1. KMnScSe₃ (space group Cmcm, orthorhombic): r2SCAN+rVV10 volume per atom 25 Å³ per atom
2. Y₂CoRuGa (space group Imm2, orthorhombic): DFT (PBEsol) volume per atom 19 Å³ per atom
3. NH4Cl (space group P-43m): r2SCAN+rVV10 volume per atom 9 Å³ per atom
4. Ir₂CuAl (space group P3m1, trigonal): DFT (PBEsol) volume per atom 13 Å³ per atom
5. UVB4 (space group Cmmm): DFT (r2SCAN) volume per atom 10 Å³ per atom
6. P₂SeSBr₄ (space group P1, triclinic): r2SCAN+D4 volume per atom 33 Å³ per atom
7. Sc2UO6 (space group P-31m): DFT (r2SCAN) volume per atom 12 Å³ per atom
8. Cs₃RbMo₂O₈ (space group P-3m1, trigonal): hybrid DFT (HSE06) volume per atom 23 Å³ per atom
9. La₂C₃ (space group C2/m, monoclinic): r2SCAN+rVV10 volume per atom 17 Å³ per atom; vs measured: La2C3 (I-43d): volume = 17.14 Å³/atom (diffraction)
10. InAlP₂ (space group P-4m2, tetragonal): PET-OMat-S (machine-learned potential) volume per atom 23 Å³ per atom
11. Li₃AlS₃ (space group C2, monoclinic): r2SCAN+rVV10 volume per atom 18 Å³ per atom
12. CaCd₂P₂ (space group P-3m1, trigonal): r2SCAN+D3(BJ) volume per atom 22 Å³ per atom; vs measured: volume = 22.28 Å³/atom (diffraction)
13. LaBi₂I₅ (space group P2₁/m, monoclinic): r2SCAN+rVV10 volume per atom 41 Å³ per atom
14. Cu3Au-type Pt₃Pb: r2SCANh volume per atom 17 Å³ per atom; vs measured: volume = 16.71 Å³/atom (diffraction)
15. c-BAs, ε_biax = +1.5% in the (001) plane: PBE+D3(BJ) volume per atom 14 Å³ per atom; vs measured: unstrained BAs (F-43m): volume = 13.63 Å³/atom (diffraction)
16. Sc₂BiSb (space group P4/mmm, tetragonal): r2SCAN+rVV10 volume per atom 26 Å³ per atom